First-principles data

formula; symmetry; case; theory; volume [Å³ per atom]; measured
NaPtSb; #216; -; PBEsol; 21.5; -
Li5NpO6; C2/m; -; r2SCAN; 9.5; -
ThBiSb; #129; -; r2SCAN+rVV10; 30.7; -
BaCu2Se2; I4/mmm; -; PBEsol; 20.6; volume = 21.52 Å³/atom (diffraction)
ruthenium tetraphosphide; #14; -; r2SCAN; 15.7; RuP4 (P-1): volume = 15.44 Å³/atom (diffraction)
Na2AuAs; #63; -; r2SCAN; 22.4; -
BiGeTaO6; #5; -; r2SCAN+rVV10; 11.7; -
NdIr4B4; #86; -; r2SCAN+rVV10; 12.8; volume = 12.81 Å³/atom (diffraction)
SnSi3; #115; (001) biaxial strain, ε = +1.5%; SCAN; 23.6; -
Cu; Fm-3m; +1% uniaxial strain along [111]; EAM (force field); 11.9; unstrained Cu (Fm-3m): volume = 11.81 Å³/atom (diffraction)
RuSi; P63/mmc; -; r2SCAN; 14.1; -
YNiC2; #38; -; PET-OMat-S (machine-learned potential); 12.2; -